CsCeCdSe₃ in Cmcm; BEEF-vdW; cell length a: 4.484 Å; b: 16.349 Å; c: 11.631 Å [lab value: a = 4.388, b = 15.758, c = 11.424 Å (153 K, diffraction, on the paper's own axes)]
Ca₂Pd₄InSi₃ in P4̄m2; DFT (r2SCAN); bare Drude plasma energy: 5.03 eV; unscreened plasma energy (minimum over polarisation directions): 4.12 eV; lowest volume plasmon energy Ep: 13.59 eV; plasmonic figure of merit −ε′/ε″ at 633 nm: 0.78; solar energy absorption of an opaque layer: 31 %; luminous transmittance T_lum for a 10 nm thin film: 35 %
La₂GdMg₃Ir₂Pd in Amm2; DFT (r2SCAN); magnetic polarization J: 0.43 T; spin polarisation P(EF): 7 %
HfZrO4 in I41/a; DFT (r2SCAN) (remark: without LO-TO splitting); highest Γ-point phonon frequency: 712 cm-1
Ti₃MoB₄ in Pm; DFT (r2SCAN); compression modulus: 243 GPa
CaFeBN in P4/nmm; DFT (r2SCAN); EFG Vzz (Ca): 1.29 ×10²¹ V/m²; EFG asymmetry (Ca): 0.00; absolute value of eQV_zz/h at the calcium nucleus: 1.27 MHz; maximum calcium nuclear quadrupole resonance (NQR) frequency: 0.273 MHz; EFG Vzz (Fe): 2.29 ×10²¹ V/m²; EFG asymmetry (Fe): 0.00
AgGe₃Te₄ in Pm; r²SCAN+rVV10; centroid of the occupied Te 5s PDOS (EF = 0): -11.34 eV; Te 5p orbital occupancy per atom: 4.2; centroid of the occupied Te 5p PDOS (EF = 0): -2.98 eV
V₄MoAl in P4/mmm; DFT (r2SCAN); volume-specific absorption cross-section σ_abs/V of a small sphere in H₂O (400–700 nm): 11 μm²/μm³; volume-specific absorption cross-section σ_abs/V of a small sphere in H₂O (700–1350 nm): 3.2 μm²/μm³
vanadium aluminum carbide (V₂AlC) in R3m; DFT (r2SCAN); reflectance at 450 nm: 43 %; reflectance at 550 nm: 47 %; reflectance at 633 nm: 46 %; reflectance at 650 nm: 46 %
LuMg₂MnH₈ in P3̄m1; DFT (r2SCAN); minimum Mn–H interatomic distance: 1.61 Å; minimum Mg–H interatomic distance: 1.94 Å; minimum Lu–H interatomic distance: 2.26 Å
Pb₂PtO₄ in Pbam; DFT (r2SCAN); compression modulus: 52 GPa
Cs₂RbBiCl₆ in P2₁/c; r²SCAN+rVV10 shifted to the HSE06 gap; direct absorption edge (α = 1 μm⁻¹): 5.08 eV; calculated onset–gap separation (E_onset − E_gap): 0.06 eV; direct absorption edge (α = 10 μm⁻¹): 5.18 eV; α_dir(589 nm): 0.00 per μm; limiting efficiency of a 0.5-micrometre-thick solar cell based on the direct absorption spectrum: 0.0 %
La₃Au₄Al₄ in Immm; DFT (r2SCAN); interband ε2 at 3 eV: 7.4; interband ε2 at 5 eV: 8.7
BaBe₈As₂P₄ in Immm, (1 0 7) slab; r²SCAN+rVV10; surface energy per unit area: 0.67 J/m2
YCoZnGe₂ in Pmma; DFT (r2SCAN); minimum Co–Ge interatomic distance: 2.44 Å; minimum Co–Zn interatomic distance: 2.49 Å; minimum Y–Zn interatomic distance: 2.86 Å
CaMg₂WN₄ in Pmn2₁, absolute temperature 600 K; DFT (r2SCAN); frequency below which phonons contribute 50% of κL: 61 cm-1; frequency below which phonons contribute 90% of κL: 203 cm-1